double perovskite La2FeCrO6 [P2_1/c] was studied in r2SCAN+U, where its maximum atomic magnetic moment μ_max equals 3.97 Bohr magnetons, its net magnetization equals 0.19 T and its energy by which FM order is favored over the best competing order equals -24 meV per magnetic atom. Within r²SCAN, ScMn4Co8Ga3 [Pm-3m] is found to have a maximum atomic magnetic moment μ_max of 3.14 Bohr magnetons, a net magnetization of 1.19 T, a magnitude of the spin polarisation of the Fermi-level density of states of 33 % and an energy by which FM order is favored over the best competing order of 8 meV per magnetic atom. MnFeBO4 [Pnma] was studied in r2SCAN+U, where its maximum atomic magnetic moment μ_max equals 4.15 Bohr magnetons, its net magnetization equals 0.00 T and its energy by which FM order is favored over the best competing order equals -88 meV per magnetic atom. Within r²SCAN, TaNi [Pmma] (remark: the magnetic order is undecided) is found to have a maximum atomic magnetic moment μ_max of 0.19 Bohr magnetons, a net magnetization of 0.16 T, a magnitude of the spin polarisation of the Fermi-level density of states of 2 % and an energy by which FM order is favored over the best competing order of 0.0 meV per magnetic atom. Mo2Ni3P [R-3m] was studied in r²SCAN (remark: the magnetic order is undecided), where its maximum atomic magnetic moment μ_max equals 0.42 Bohr magnetons, its net magnetization equals 0.23 T, its magnitude of the spin polarisation of the Fermi-level density of states equals 15 % and its energy by which FM order is favored over the best competing order equals 4 meV per magnetic atom. Within r²SCAN, Ag2HfF7 [C2/c] (remark: the magnetic order is undecided) is found to have a maximum atomic magnetic moment μ_max of 0.32 Bohr magnetons, a net magnetization of 0.10 T and an energy by which FM order is favored over the best competing order of 0.0 meV per magnetic atom. Within r²SCAN, CsNb4O10 [P-1] (remark: the magnetic order is undecided) is found to have a maximum atomic magnetic moment μ_max of 0.11 Bohr magnetons, a net magnetization of 0.04 T, a magnitude of the spin polarisation of the Fermi-level density of states of 40 % and an energy by which FM order is favored over the best competing order of 3 meV per magnetic atom. Within r2SCAN+U, Ca8Ni15AlO24(O2)8 [Pm] is found to have a maximum atomic magnetic moment μ_max of 0.98 Bohr magnetons, a net magnetization of 0.01 T and an energy by which FM order is favored over the best competing order of -11 meV per magnetic atom. Within r²SCAN, GdMoO5 [P21/c] (remark: the magnetic order is undecided) is found to have a maximum atomic magnetic moment μ_max of 6.85 Bohr magnetons, a net magnetization of 0.00 T and an energy by which FM order is favored over the best competing order of -1 meV per magnetic atom. Within r²SCAN, Ti5V4Fe15Si8 [F-43m] (remark: the magnetic order is undecided) is found to have a maximum atomic magnetic moment μ_max of 1.64 Bohr magnetons, a net magnetization of 0.19 T and a magnitude of the spin polarisation of the Fermi-level density of states of 80 %. Within r²SCAN, MnNiAl2 [P4/mmm] is found to have a maximum atomic magnetic moment μ_max of 3.00 Bohr magnetons, a net magnetization of 0.65 T, a magnitude of the spin polarisation of the Fermi-level density of states of 7 % and an energy by which FM order is favored over the best competing order of 12 meV per magnetic atom. In the lab, Ni0.5Mn0.5Al (alloy, Pm-3m) shows a saturation moment per atom of 0.385 μB (4 K, vibrating sample magnetometry). Within r²SCAN, CdCo2S3 [Cc] is found to have a maximum atomic magnetic moment μ_max of 2.26 Bohr magnetons, a net magnetization of 0.00 T and an energy by which FM order is favored over the best competing order of -132 meV per magnetic atom. Within r²SCAN, Co6Ga5Ge [Cmmm] is found to have a maximum atomic magnetic moment μ_max of 0.82 Bohr magnetons, a net magnetization of 0.00 T, a magnitude of the spin polarisation of the Fermi-level density of states of 0.00 % and an energy by which FM order is favored over the best competing order of -21 meV per magnetic atom. Within r²SCAN, NiRh3Al5O [P-4m2] is found to have a maximum atomic magnetic moment μ_max of 0.08 Bohr magnetons, a net magnetization of 0.00 T, a magnitude of the spin polarisation of the Fermi-level density of states of 13 % and an energy by which FM order is favored over the best competing order of 6 meV per magnetic atom. Within r²SCAN, HfVCr [Imma] is found to have a maximum atomic magnetic moment μ_max of 2.03 Bohr magnetons, a net magnetization of 0.00 T and a magnitude of the spin polarisation of the Fermi-level density of states of 0.00 %. Al2VO5 [C2/c] was studied in r2SCAN+U, where its maximum atomic magnetic moment μ_max equals 0.80 Bohr magnetons, its net magnetization equals 0.00 T and its energy by which FM order is favored over the best competing order equals -2 meV per magnetic atom. PtAuO4 [P2_1/c] was studied in r²SCAN, where its maximum atomic magnetic moment μ_max equals 0.19 Bohr magnetons, its net magnetization equals 0.00 T, its magnitude of the spin polarisation of the Fermi-level density of states equals 0.00 % and its energy by which FM order is favored over the best competing order equals -11.3 meV per magnetic atom. Within r2SCAN+U, Li3Mo4O8 [P2] is found to have a maximum atomic magnetic moment μ_max of 1.71 Bohr magnetons, a net magnetization of 0.00 T and an energy by which FM order is favored over the best competing order of -156.7 meV per magnetic atom. Within r²SCAN, SrBiFeTiO6 [R3] is found to have a maximum atomic magnetic moment μ_max of 3.86 Bohr magnetons, a net magnetization of 0.00 T and an energy by which FM order is favored over the best competing order of -21 meV per magnetic atom. Within r²SCAN, CsVS2 [I-42d] is found to have a maximum atomic magnetic moment μ_max of 1.71 Bohr magnetons, a net magnetization of 0.20 T, a magnitude of the spin polarisation of the Fermi-level density of states of 100 % and an energy by which FM order is favored over the best competing order of 31 meV per magnetic atom. Within r2SCAN+U+rVV10, FeSnSe2O6 [P-1] is found to have a maximum atomic magnetic moment μ_max of 3.93 Bohr magnetons, a net magnetization of 0.00 T and an energy by which FM order is favored over the best competing order of -160 meV per magnetic atom. CaFe6Ga6 [Immm] was studied in r²SCAN (remark: the magnetic order is undecided), where its maximum atomic magnetic moment μ_max equals 2.51 Bohr magnetons, its net magnetization equals 0.00 T, its magnitude of the spin polarisation of the Fermi-level density of states equals 0.00 % and its energy by which FM order is favored over the best competing order equals 0.0 meV per magnetic atom. Within r²SCAN, CuMn4GaSe8 [F-43m] is found to have a maximum atomic magnetic moment μ_max of 3.98 Bohr magnetons, a net magnetization of 0.62 T, a magnitude of the spin polarisation of the Fermi-level density of states of 96 % and an energy by which FM order is favored over the best competing order of 62 meV per magnetic atom. Within r²SCAN, Ti5SnSb2 [I4/mcm] (remark: the magnetic order is undecided) is found to have a maximum atomic magnetic moment μ_max of 0.10 Bohr magnetons, a net magnetization of 0.04 T, a magnitude of the spin polarisation of the Fermi-level density of states of 16 % and an energy by which FM order is favored over the best competing order of 1 meV per magnetic atom. CrFe4SiB2 [I4/mcm] was studied in r²SCAN, where its maximum atomic magnetic moment μ_max equals 2.13 Bohr magnetons, its net magnetization equals 1.40 T, its magnitude of the spin polarisation of the Fermi-level density of states equals 1 % and its energy by which FM order is favored over the best competing order equals 30.6 meV per magnetic atom. Mn3SnC [Pm-3m] was studied in r²SCAN, where its maximum atomic magnetic moment μ_max equals 3.04 Bohr magnetons, its net magnetization equals 0.00 T, its magnitude of the spin polarisation of the Fermi-level density of states equals 0.00 % and its energy by which FM order is favored over the best competing order equals -86 meV per magnetic atom. In experiments on it, the ordered moment is 2.5 μB (cubic antiperovskite, for Mn, 6 K, neutron powder diffraction) and the saturation moment per atom is 0.234 μB (cubic antiperovskite, powder, 5 K, SQUID magnetization). Sm6OsO12 [R-3] was studied in r²SCAN (remark: 4f moments left out; the magnetic order is undecided), where its maximum atomic magnetic moment μ_max equals 0.91 Bohr magnetons, its net magnetization equals 0.08 T and its energy by which FM order is favored over the best competing order equals 0.0 meV per magnetic atom. LiMnPO4 [Cc] was studied in r2SCAN+U, where its maximum atomic magnetic moment μ_max equals 4.13 Bohr magnetons, its net magnetization equals 0.00 T and its energy by which FM order is favored over the best competing order equals -3 meV per magnetic atom. In the lab, LiMnPO4 (olivine, Pnma) shows an ordered moment of 4.29 μB (for Mn). Cd3MnFe4Ga4S16 [P-42m] was studied in r²SCAN (remark: the magnetic order is undecided), where its maximum atomic magnetic moment μ_max equals 4.05 Bohr magnetons, its net magnetization equals 0.09 T and its energy by which FM order is favored over the best competing order equals -460 meV per magnetic atom. Within r²SCAN, GdMg2Ru [Cmcm] is found to have a maximum atomic magnetic moment μ_max of 7.13 Bohr magnetons, a net magnetization of 0.99 T, a magnitude of the spin polarisation of the Fermi-level density of states of 9 % and an energy by which FM order is favored over the best competing order of 4 meV per magnetic atom. Within r²SCAN, Ti4CuBi2 [I4/mcm] is found to have a maximum atomic magnetic moment μ_max of 0.86 Bohr magnetons, a net magnetization of 0.40 T, a magnitude of the spin polarisation of the Fermi-level density of states of 81 % and an energy by which FM order is favored over the best competing order of 27 meV per magnetic atom. Within r²SCAN, Sc3AsS [Pnma] (remark: the magnetic order is undecided) is found to have a maximum atomic magnetic moment μ_max of 0.16 Bohr magnetons, a net magnetization of 0.00 T, a magnitude of the spin polarisation of the Fermi-level density of states of 0.00 % and an energy by which FM order is favored over the best competing order of -1 meV per magnetic atom.